Computed values

Formula, Space group, Case, measured, Method, Result
trigonal InGaBP3, No. 156, "(0001) biaxial strain, ε = +0.5%", -, HSE06 hybrid DFT, unit-cell parameter a 3.761 Å; lattice constant c 9.367 Å; mass per unit volume 4.172 g/cc; average nearest-neighbor distance 2.206 Å; minimum distance from In to its nearest neighbors 2.440 Å; longest In bond length in the first coordination shell 2.512 Å
monoclinic Si3C2, No. 8, "(001) biaxial strain, ε = -0.8%", -, r2SCAN meta-GGA, unit-cell parameter a 17.83 Å; b 2.916 Å; lattice constant c 4.694 Å; mass per unit volume 3.049 g/cc; average nearest-neighbor distance 1.847 Å; minimum distance from Si to its nearest neighbors 1.832 Å
ZrNbAlC, P63mc, "Ga substituting for Al, 1 in 8", -, r2SCAN meta-GGA, unit-cell parameter a 3.195 Å; lattice constant c 14.29 Å; average bond length at the dopant site (12 nearest neighbors) 3.068 Å; volumetric strain based on volume per atom -0.174 %
hexagonal lithium niobite, No. 194, "aluminum on the niobium site, 1 out of 8", -, r2SCAN meta-GGA, unit-cell parameter a 2.896 Å; lattice constant c 10.36 Å; average bond length at the dopant site (6 nearest neighbors) 2.018 Å; volumetric strain based on volume per atom -1.200 %
Heusler ZrCu2In, -, at 6 GPa, ZrCu2In (Fm-3m) at ambient pressure: a = 6.338 Å, GGA-PBEsol, unit-cell parameter a 6.260 Å; mass per unit volume 9.021 g/cc; average nearest-neighbor distance 2.711 Å; minimum distance from Zr to its nearest neighbors 2.711 Å; longest Zr bond length in the first coordination shell 2.711 Å; volume change -4.028 %
rhombohedral zinc silicate, No. 148, -, "a = 13.94, c = 9.31 Å (willemite)", RPBE, unit-cell parameter a 14.272 Å; lattice constant c 9.506 Å
scheelite calcium tungsten oxide, -, "selenium on the tungsten site, dopant: Se, 25%", -, HSE06 hybrid DFT, unit-cell parameter a 5.221 Å; lattice constant c 11.47 Å; average bond length at the dopant site (4 nearest neighbors) 1.645 Å; volumetric strain based on volume per atom -1.006 %
orthorhombic GaVSe4, No. 30, -, -, GGA-PBEsol, unit-cell parameter a 6.408 Å; b 5.278 Å; lattice constant c 7.175 Å; mass per unit volume 5.975 g/cc; average nearest-neighbor distance 2.444 Å
Ag2HgSnS4, Pmn21, -, -, r2SCAN meta-GGA, unit-cell parameter a 8.067 Å; b 7.221 Å; lattice constant c 6.795 Å
tetragonal thorium oxyselenide, No. 129, -, "a = 4.018, c = 7.02 Å (single crystal, 100 K, single-crystal X-ray diffraction)", SCAN, unit-cell parameter a 4.031 Å; lattice constant c 7.056 Å
cubic yttrium(III) oxide, -, -, a = 10.604 Å (bixbyite), rev-vdW-DF2, unit-cell parameter a 10.610 Å
orthorhombic Cu2CdSiS4, No. 31, -, "a = 7.609, b = 6.481, c = 6.249 Å (single crystal, 296 K, single-crystal XRD, on the paper's own axes)", GGA-PBE, unit-cell parameter a 7.668 Å; b 6.509 Å; lattice constant c 6.290 Å
orthorhombic RbCu2VS4, No. 40, -, "a = 7.382, b = 18.187, c = 5.413 Å (293 K, diffraction, on the paper's own axes)", r²SCAN+D4, unit-cell parameter a 7.331 Å; b 18.199 Å; lattice constant c 5.370 Å
rhombohedral Mo3Co3Cu, No. 160, at 8 GPa, -, GGA-PBEsol, unit-cell parameter a 2.611 Å; lattice constant c 44.03 Å; mass per unit volume 10.12 g/cc; average nearest-neighbor distance 2.517 Å
C4H5NO4Se, P-1, +2.4% uniaxial strain along [010], -, rVV10, unit-cell parameter a 6.447 Å; b 7.651 Å; lattice constant c 7.587 Å; mass per unit volume 2.210 g/cc; average nearest-neighbor distance 1.253 Å; minimum distance from O to its nearest neighbors 1.248 Å
monoclinic Sn4SeS3, No. 6, -, -, HSE06 hybrid DFT, unit-cell parameter a 6.061 Å; b 4.053 Å; lattice constant c 8.742 Å; mass per unit volume 5.287 g/cc; average nearest-neighbor distance 2.646 Å; lattice parameter β (conventional cell) 108.1 degrees
orthorhombic InB3Sb2As2, No. 38, "(001) biaxial strain, ε = -4.5%", -, r2SCAN meta-GGA, unit-cell parameter a 3.489 Å; b 7.412 Å; lattice constant c 11.34 Å; mass per unit volume 6.122 g/cc; average nearest-neighbor distance 2.200 Å; minimum distance from In to its nearest neighbors 2.457 Å
TaMoAuAl5, Pmm2, +1% biaxial strain in the (100) plane, -, r2SCAN meta-GGA, unit-cell parameter a 3.688 Å; b 3.848 Å; lattice constant c 8.843 Å; mass per unit volume 8.057 g/cc; average nearest-neighbor distance 2.670 Å; minimum distance from Al to its nearest neighbors 2.665 Å
MoCo5, Cmmm, -3% biaxial strain in the (100) plane, -, r2SCAN meta-GGA, unit-cell parameter a 3.649 Å; b 10.61 Å; lattice constant c 3.427 Å; mass per unit volume 9.780 g/cc; average nearest-neighbor distance 2.420 Å; minimum distance from Mo to its nearest neighbors 2.503 Å
hexagonal Zr5FeSb3, No. 193, "nickel on the iron site, 1 out of 4", -, GGA-PBEsol, unit-cell parameter a 8.539 Å; lattice constant c 5.728 Å; average bond length at the dopant site (8 nearest neighbors) 2.673 Å; volumetric strain based on volume per atom -0.038 %
hexagonal ScTaN2, No. 194, "yttrium on the scandium site, 1 out of 8", -, GGA-PBEsol, unit-cell parameter a 3.062 Å; lattice constant c 10.58 Å; average bond length at the dopant site (6 nearest neighbors) 2.277 Å; volumetric strain based on volume per atom 1.555 %
B19 TiPd, -, -, "a = 4.56 Å (powder, X-ray diffraction, on the paper's own axes)", HSE06+D3, unit-cell parameter a 4.426 Å; b 2.770 Å; lattice constant c 4.781 Å
tetragonal Pt6AgAu, No. 123, -, -, r2SCAN meta-GGA, unit-cell parameter a 3.986 Å; lattice constant c 7.924 Å; mass per unit volume 19.45 g/cc; average nearest-neighbor distance 2.806 Å; minimum distance from Pt to its nearest neighbors 2.802 Å; longest Pt bond length in the first coordination shell 2.819 Å
orthorhombic Ca2Bi2O7, No. 74, "molybdenum on the bismuth site (site 2 of 2), 1 out of 8", -, r2SCAN meta-GGA, unit-cell parameter a 7.638 Å; b 10.63 Å; lattice constant c 7.610 Å; average bond length at the dopant site (6 nearest neighbors) 1.907 Å; volumetric strain based on volume per atom -0.599 %